Calculated properties

Calculations on Ag2AuAlF6 (space group C2/m, No. 12) with r2SCAN yield a pressure derivative of the band gap of -40.3 meV/GPa, a calculated slope of Eg versus the natural logarithm of volume of 2.15 eV, a calculated aV (lowest direct gap) of 1.47 eV and a bulk modulus (K) of 53.4 GPa.
With r²SCAN+U, we obtain for CoGa(BO3)2 (space group R-3) (at 600 K) a phonon thermal conductivity (κph) of 13 W/m·K, a κ_lat without phonon-isotope scattering of 13 W/m·K, a lattice thermal conductivity of a polycrystal with 100 nm grains of 8.9 W/m·K, a phonon thermal diffusivity of 3.1 mm²/s, an isochoric heat capacity per unit volume of 4.19 MJ/(m³ K) and a heat-capacity-weighted anharmonic linewidth-to-frequency ratio in percent of 1.9.
With r2SCAN, we obtain for V4Mo3Rh (space group Pmmm) a Vzz at the Rh nucleus of 9.65 ×10²¹ V/m² and a (Vxx − Vyy)/Vzz at the Rh site of 0.35.
With r2SCAN, we obtain for HgCd2O3 (space group Imm2, No. 44) a ΔHf of -0.85 eV/atom.
With r²SCAN with the gap of HSE06, with independent particles, we obtain for Pb2ZrS4 (space group Pbam, No. 55) a film extinction coefficient at 532 nm of 0.12 and an optical constant n of the film at a wavelength of 532 nm of 3.50.
Calculations on InS (space group P31m, No. 157) with r2SCAN yield a shear modulus of elasticity of 15 GPa and a Young's modulus of elasticity of 40 GPa.
Calculations on a missing Al atom (VAl) in Ca3AlN3 (space group P2_1/c, No. 14) (growth conditions giving the lowest defect formation energy) with r²SCAN with HSE06 band edges (remark: further charges may be stable) yield a formation energy at the VBM for charge state +3 of 0.72 eV, a formation energy at the VBM for charge state +2 of 1.94 eV, a formation energy at the VBM for charge state +1 of 3.10 eV, a formation energy at the VBM for charge state 0 of 4.36 eV, a formation energy at the VBM for charge state -1 of 6.26 eV and a formation energy at the VBM for charge state -2 of 7.67 eV.
Calculations on Cs2AgAs (space group Cmcm, No. 63) (+1.5% isotropic strain within the (001) plane) with r2SCAN yield a volume per atom of 37.6 A^3/atom.
Calculations on Ga7NAs6 (space group R3, No. 146) with r²SCAN+D3(BJ)-ATM yield an orientationally averaged effective hole mass (harmonic average) of 0.137 m_e.
Calculations on CaSn5 (space group P6/mmm, No. 191) with r2SCAN yield a shear modulus of elasticity of 10.4 GPa, a Young's modulus of elasticity of 29.1 GPa, a Poisson coefficient of 0.40, a volumetric mass density of 6.43 g cm⁻³, a bulk modulus (K) of 48.2 GPa and a universal anisotropy index A^U of 6.8.
Calculations on MgZr3N (space group Pmmm) (-1.2% biaxial strain in the (100) plane) with HSE06 yield a lowest zone-center optical phonon frequency (negative if imaginary) of 152.9 1/cm.
With HSE06 + spin-orbit coupling, we obtain for Ba2TiSe3S (space group Immm, No. 71) a Sc (undoped, 300 K) of 835 μV K⁻¹, a Sc (undoped, 600 K) of 560 μV K⁻¹ and a Sc (undoped, 900 K) of 475 μV K⁻¹.
When BaSF (C2/m) is measured, the band gap is 2.7 eV (optical reflectance). Calculations on BaSF (space group C2/m) with DD-RSH-CAM yield a calculated band gap Eg of 4.79 eV.
Calculations on Ca6RhTe2 (space group P-62m, No. 189) with r²SCAN+rVV10 yield a ΔHf of -0.89 eV/atom.
Calculations on Mg3Pt4Sn (space group I4/mmm, No. 139) with r2SCAN yield a mean Mg Bader volume of 5.2 Å3, a mean Pt Bader volume of 24.2 Å3 and a mean Sn Bader volume of 16.2 Å3.
Calculations on MgZnPbSnS4 (space group P2/m, No. 10) (uniaxially strained by +2.4% along [010], zero transverse strain) with BLYP+D3 (remark: doubtful: the gap is so narrow that the bands may be crossed or inverted) yield a calculated band gap Eg of 0.05 eV.